{"formula": "zinc-blende AsGa", "case": "-3% biaxial strain in the (001) plane", "xc": "PET-OMAD-S+D3(BJ) (machine-learned potential)", "V/N [Å³ per atom]": 21.3, "lab value": "unstrained AsGa (F-43m): volume 22.59 Å³/atom (diffraction)"}
{"formula": "CaPbTeO6", "sg": "P42nm", "xc": "r2SCAN+rVV10", "compression modulus [GPa]": 138}
{"formula": "AuInPd₂", "sg": "P3̄m1, #164", "xc": "AM05", "remark": "doubtful", "DOS within ~0.2 eV of EF [states/eV per atom]": 0.430, "⟨vF⟩ [10⁵ m/s]": 6.462}
{"formula": "K₂Se₉Ta₃", "sg": "Amm2, #38", "xc": "r2SCAN meta-GGA", "net spin moment [μB/atom]": 0.00}
{"formula": "Al₂AsP", "sg": "P4̄m2, #115", "case": "+1% biaxial strain in the (001) plane", "xc": "PBEsol on HSE06 bands + spin-orbit coupling", "remark": "doubtful", "mean in-plane hole mobility at 300 K (plane of strain) [cm2/V·s]": 146.5, "μh (300 K, perpendicular to the strained plane) [cm2/V·s]": 166.1}
{"formula": "ZrCuSiAs-type AsLaOZn", "xc": "HSE06 hybrid DFT", "theoretical bandgap [eV]": 1.31, "lab value": "band gap 1.5 eV (tetragonal ZrCuSiAs-type, quoted from earlier work)"}
{"formula": "NaBi2Cl3", "sg": "P6/mmm", "xc": "r2SCAN meta-GGA", "density ρ [g/cm3]": 5.56, "energy above the convex hull of competing phases [meV/atom]": 253, "cohesive energy [eV per atom]": 2.56, "DOS at EF [per eV per atom]": 0.22}
{"formula": "smirnite (Bi₂O₅Te)", "xc": "r2SCAN meta-GGA", "optical permittivity ε_opt": 5.02, "min ω_opt(Γ) [cm⁻¹]": 29, "highest zone-centre vibrational frequency including the LO shift [cm⁻¹]": 767, "minimum eigenvalue of the static dielectric tensor": 15.88}
{"formula": "CuIr", "sg": "P4/mmm, #123", "xc": "DFT (PBEsol)", "orientationally averaged ρλ figure of merit [10⁻¹⁶ Ω m²]": 4.395, "basal-plane ρλ [10⁻¹⁶ Ω m²]": 4.053, "ρ × λ parallel to the c axis [10⁻¹⁶ Ω m²]": 5.289, "Poisson's ratio (Voigt–Reuss–Hill average)": 0.354, "longitudinal wave velocity of the polycrystalline aggregate [km s⁻¹]": 4.765, "transverse sound velocity vt of the polycrystalline aggregate [km s⁻¹]": 2.265}
{"formula": "Ca3Sb2", "sg": "Pnma", "xc": "r2SCAN meta-GGA", "density ρ [g/cm3]": 3.74, "energy above the convex hull of competing phases [meV/atom]": -1, "cohesive energy [eV per atom]": 3.49}
{"formula": "CaCl₆Ti", "sg": "R3̄, #148", "case": "(011̄2) facet", "xc": "r2SCAN+rVV10", "surface semilocal IP [eV]": 7.94, "surface semi-local DFT electron affinity (EA) [eV]": 5.60}
{"formula": "CIr₃Y", "sg": "Pm3̄m, #221", "case": "wavelength: 633, thickness: 10", "xc": "DFT (PBEsol)", "minimum principal-axis plasma energy ħω_p,min [eV]": 2.14, "reflectivity R(λ = 633 nm) [%]": 49, "−ε1/ε2 at 633 nm": 0.00, "L* value": 79, "CIELAB a*": -6, "CIE 1976 colour parameter b*": 0.00}
{"formula": "C₂HfSi", "sg": "P4̄m2, #115", "xc": "DFT (PBEsol)", "G_Hill [GPa]": 37.65, "E_Hill [GPa]": 105.4, "second-order elastic constant C11 [GPa]": 322.5, "second-order elastic constant C12 [GPa]": 64.04, "second-order elastic constant C13 [GPa]": 133.5, "second-order elastic constant C33 [GPa]": 278.5}
{"formula": "H₆Na₂NiTi", "sg": "P4/mmm, #123", "xc": "r2SCAN+rVV10", "ΔEf [eV per atom]": -0.18}
{"formula": "HfO₄Ti", "sg": "P2₁, #4", "case": "(001) facet, 5.0 Å film", "xc": "DFT (PBE)", "valence band maximum below the vacuum level [eV]": 4.64}
{"formula": "AsI₃", "sg": "R3̄, #148", "xc": "r2SCAN+rVV10", "ΔEf [eV per atom]": -0.20, "lab value": "formation enthalpy -58.2 kJ/mol (D0_5, trigonal, 298 K)"}
{"formula": "Cl₂Ru₆Sc₇", "sg": "I4/mmm, #139", "case": "wavelength: 633, thickness: 10", "xc": "r2SCAN+rVV10, from the optical spectrum", "conduction-electron plasma energy [eV]": 4.41}
{"formula": "InSn₈", "sg": "Imma, #74", "xc": "r2SCAN+rVV10", "ΔEf [eV per atom]": 0.08}
{"formula": "Co₂CrSi", "sg": "I4/mmm, #139", "xc": "DFT (PBE)", "net spin moment [μB/atom]": 0.00}
{"formula": "LuB2C2", "sg": "P4/mbm", "xc": "DFT (PBE)", "net spin moment [μB/atom]": 0.00}
{"formula": "Al₅MoTi₂", "sg": "P4/mmm, #123", "xc": "DFT (PBE)", "remark": "doubtful: it includes the strain energy of another functional's geometry", "ΔEf [eV per atom]": -0.33}
{"formula": "Cl₆TiTl₂", "sg": "Fm3̄m, #225", "xc": "HSE06 hybrid DFT", "theoretical bandgap [eV]": 3.00}
{"formula": "ZrMoC2", "sg": "P-6m2", "xc": "r2SCAN meta-GGA", "V/N [Å³ per atom]": 11.4}
{"formula": "HLi", "sg": "Fm3̄m, #225", "xc": "DFT (PBEsol)", "G_Hill [GPa]": 44.75, "E_Hill [GPa]": 95.72, "second-order elastic constant C11 [GPa]": 90.28, "second-order elastic constant C12 [GPa]": 10.46, "second-order elastic constant C44 [GPa]": 48.30, "highest zone-center phonon frequency of the computed cell [cm⁻¹]": 1023, "lab value": "shear modulus 35.6 GPa (powder, ultrasonic pulse-echo), Young's modulus 76 GPa (polycrystal, 298 K, 7Li isotope, ultrasound), C11 65.31 GPa (single crystal, 298 K, natural Li isotopes, adiabatic), C12 14.76 GPa (single crystal, 298 K, natural Li isotopes, adiabatic), C44 46.37 GPa (B1, single crystal, 298 K)"}